Calculated properties

| Compound | Space group | Case | experimental value | Method | Remark | Result |
|---|---|---|---|---|---|---|
| Sr9Cu2Zn4O14 | C2/m | Li on Sr's site, site 4i at 0.19 0 0.07 | - | r²SCAN with HSE06 band edges | further charges may be stable | number of singly occupied orbitals in the 0 charge state 1; number of singly occupied orbitals in the -1 charge state 0.00 |
| Ca3Mg3In2 | P-62m | - | - | DFT (r2SCAN) | - | imaginary part of the dielectric constant due to interband transitions at 0.5 eV 50; imaginary part of the dielectric constant due to interband transitions at 0.75 eV 48; imaginary part of the dielectric constant due to interband transitions at 1 eV 33; imaginary part of the dielectric constant due to interband transitions at 1.25 eV 39; imaginary part of the dielectric constant due to interband transitions at 1.5 eV 23; imaginary part of the dielectric constant due to interband transitions at 2 eV 8.5 |
| Cu3Ni2Sr | P6/mmm | - | - | DFT (r2SCAN) | - | Bader volume averaged over Sr sites 16.8 Å^3; Bader volume averaged over Ni sites 14.0 Å^3; Bader volume averaged over Cu sites 14.7 Å^3 |
| BaN6 | P21/m | - | formation enthalpy -22.26 kJ/mol (thermochemical measurement) | PET-OMat-S (machine-learned potential) | - | formation energy per atom -0.29 eV/atom |
| AgLiCsCl3 | Cmcm | - | - | r²SCAN+rVV10 | - | mean atomic volume 25.9 Å³ per atom |
| C7H6N4 | P21/c | - | - | r²SCAN + spin-orbit coupling | - | r2SCAN band gap with spin-orbit coupling 3.42 eV |
| Al6Fe6Ti | Immm | - | - | DFT (r2SCAN) | - | shear modulus G 96 GPa; Young's modulus E 233 GPa |
| ZnAl2O4 spinel | Fd-3m | La on Zn's site | - | a hydrogen-like model (on r²SCAN's band mass) | a hydrogen-like estimate | DD-RSH-CAM donor transition level below the conduction band minimum 0.07 eV; distance of the deepest charge transition level from the closer band edge, calculated with DD-RSH-CAM 0.07 eV |
| PtPdSb6 | C2/m | - | - | r²SCAN+rVV10 | - | number of electrons in occupied 4d states per Pd atom 9.2; centre of gravity of the occupied Pd 4d states with respect to the Fermi energy -4.21 eV; number of electrons in occupied 5d states per Pt atom 9.0; centre of gravity of the occupied Pt 5d states with respect to the Fermi energy -4.50 eV; number of electrons in occupied 5s states per Sb atom 1.7; centre of gravity of the occupied Sb 5s states with respect to the Fermi energy -9.80 eV |
| LiCa3FeO6 | R-3c | - | - | r²SCAN+U | - | energy above the hull (EAH) 0.0 meV/atom; density 3.73 g cm⁻³ |
| C7H20ClO2PSi2 | P-1 | - | - | r²SCAN+rVV10 | - | shear modulus G 3.8 GPa; Young's modulus E 9.8 GPa; Poisson coefficient 0.30; density 1.34 g cm⁻³; B 7.5 GPa; elastic anisotropy index Aᵁ 1.4 |
| NbK3O4 | I4/mmm | - | - | DFT (PBEsol) | - | minimum optical phonon frequency ω_min at the Γ point (imaginary modes negative) -510.6 cm-1 |
| baddeleyite (ZrO2) | - | Ta–O complex (Ta_Zr–O_i) | - | hybrid DFT (HSE06) | Ta_Zr–O_i(+1) is lower with its parts further apart | metastable donor level (0/+) above Ev 2.45 eV; metastable donor level (0/+) below Ec 2.76 eV |
| 1T-NbTe2 | P-3m1 | at 0.5 GPa | - | rVV10 | - | density of states within about 0.2 eV of the Fermi energy 0.717 states/eV per atom; Fermi velocity averaged over the Fermi surface 4.116 10⁵ m/s |
| Zn2IrSc3 | Cmmm | (131)-oriented surface | - | DFT (r2SCAN) | - | surface energy per unit area 1.45 J/m² |
| PdLi2H4 | I4/mmm | - | - | HSE12s | - | calculated Eg 2.48 eV |
| glassy HfSiO4 | - | Hf-site Re (ReHf) | - | hybrid DFT (HSE06) | this method missed its lab check; a learned potential made the glass | standard deviation over sites of the vertical charge transition level above the VBM, charge +3 to +2 0.64 eV; standard deviation over sites of the vertical charge transition level above the VBM, charge +2 to +1 0.61 eV; standard deviation over sites of the vertical charge transition level above the VBM, charge +1 to +2 0.41 eV; standard deviation over sites of the vertical charge transition level above the VBM, charge +1 to 0 0.66 eV; standard deviation over sites of the vertical charge transition level above the VBM, charge 0 to +1 0.59 eV; standard deviation over sites of the vertical charge transition level above the VBM, charge 0 to -1 0.32 eV |
| CrNaCl4 | C2/c | - | - | hybrid DFT (HSE06) | - | calculated Eg 3.67 eV |
| ZnPtRuSc | Pmmm | 99Ru Mössbauer spectrum | - | DFT (r2SCAN) | - | chemical isomer shift of Ru relative to ruthenium metal -0.46 mm/s; ruthenium nuclear quadrupole coupling e²Qq -0.44 mm/s; electric field gradient Vzz at Ru -5.65 ×10²¹ V/m²; ηQ(Ru) 0.30 |
| glassy Ga-doped Ta2O5 (21 cation % Ga) | - | - | - | r²SCAN+rVV10 | a learned potential made the glass; this method failed its lab check; its conductivities tend to be low | Allen-Feldman thermal conductivity at 600 K 0.789 W m-1 K-1 |
| ScCuEuS3 | Cmcm | - | - | DFT (r2SCAN) | - | maximum sphere-projected spin moment 6.80 μ_B |
| Zn2Ba2F9 | Pnma | - | - | hybrid DFT (HSE06) | - | max. abs. magnetic moment per F atom (within atomic spheres) 0.19 μ_B; max. abs. magnetic moment per Zn atom (within atomic spheres) 0.16 μ_B |
| CdI2-type HfS2 | - | under uniaxial strain of +1% in the [1-100] direction | unstrained HfS2 (P-3m1): band gap 1.9 eV | GW (G0W0 from HSE06) | - | calculated Eg 2.17 eV |
| AlFeSm3S7 | P63 | at a temperature of 300 K | - | DFT (r2SCAN) | - | frequency at which the normalised accumulated lattice thermal conductivity reaches 50% 33 cm-1; frequency at which the normalised accumulated lattice thermal conductivity reaches 90% 151 cm-1 |
| SO2 | P42/mnm | - | SO2 (phase not stated): density 1.928 g/cm³ (82 K) | r²SCAN+D3(BJ) | - | density 3.486 g cm⁻³; average distance from each atom to its closest neighbor 1.934 Å; cell length a 4.615 Å; c-axis lattice parameter 2.865 Å; shortest interatomic distance involving S 1.934 Å |
| MgZn2SSe2 | I-4m2 | - | - | N12-SX | - | calculated Eg 3.22 eV |
| C2/m BaBiO3(001) on Fd-3m ZnGa2O4(111), fit 3 | - | - | - | r²SCAN+rVV10 | - | work of interfacial separation 2.59 J/m²; minimum distance across the interface d_min 1.95 Å; interface dipole -0.969 eV |
| WFe4Al5 | P4/mmm | - | - | DFT (r2SCAN) | - | number of electrons in occupied 5d states per W atom 5.2; centre of gravity of the occupied W 5d states with respect to the Fermi energy -3.37 eV; number of electrons in occupied 3d states per Fe atom 6.8; centre of gravity of the occupied Fe 3d states with respect to the Fermi energy -2.88 eV; number of electrons in occupied 3p states per Al atom 2.4; centre of gravity of the occupied Al 3p states with respect to the Fermi energy -4.44 eV |
| Pnma YScO3(001) on Im-3m Ta(110) | - | - | - | r²SCAN+rVV10 | this method missed its lab check | film-normal component of the film material's bulk static dielectric tensor 23.9; high-frequency relative permittivity ε∞ of the film's bulk crystal along the interface normal 4.44 |
| CuSrS2 | Cmcm | (001)-oriented surface, 4.5 Å thick film | - | hybrid DFT (HSE06) | - | calculated Eg 1.20 eV |
| perovskite VCdO3 | Pnma | - | - | DFT (r2SCAN) | - | shear modulus G 88 GPa; Young's modulus E 232 GPa |
| ZnRh2Ni5 | Fmmm | - | - | DFT (r2SCAN) | - | bulk modulus K 210 GPa |